First-principles data

formula	symmetry	system	method	volume per atom [Å³ per atom]	measured
Y-Mg-Rh-Sn compound YMg2Rh4Sn	No. 166	-	r2SCAN	16.4	-
ZnSn0.875Si0.125P2	No. 122	substitutionally disordered alloy	r2SCAN	22.1	-
Ga4Te3Se	No. 156	-	r²SCAN+D3(BJ)	29.0	-
Sc-Zr-Cu compound ScZr2Cu	No. 139	-	r2SCAN	20.2	-
TiNbMoP3 (titanium niobium molybdenum phosphide)	No. 146	-	PBEsol	14.8	-
magnesite (MgCO3)	-	-	r²SCAN+U	9.3	volume 9.31 Å³/atom (diffraction)
Dy-Mg-Co compound Dy4Mg3Co2	No. 10	spin-paired calculation	r2SCAN	23.5	-
HgPaF6 (mercury protactinium fluoride)	No. 225	-	r2SCAN	26.5	-
MoBiAs (molybdenum bismuth arsenide)	No. 36	-	HSE06	20.3	-
Ti-Fe compound Ti5Fe	No. 123	-	PBEsol	15.2	-
Li4Sr3SnPbN6	Cm	-	PBEsol	14.7	-
SnAg2AsSe4	No. 1	-	r2SCAN	23.4	-
C4H10BrNO	No. 14	-	r²SCAN+rVV10	8.9	volume 9.24 Å³/atom (173 K, diffraction)
Ba-Ag-In compound BaAg2In5	No. 71	-	r2SCAN	26.0	-
Rb2MgMnBr6	R-3m	-	r²SCAN+U+rVV10	30.4	-
distorted rutile MoO2	-	-	PBE0	10.9	volume 10.83 Å³/atom (diffraction)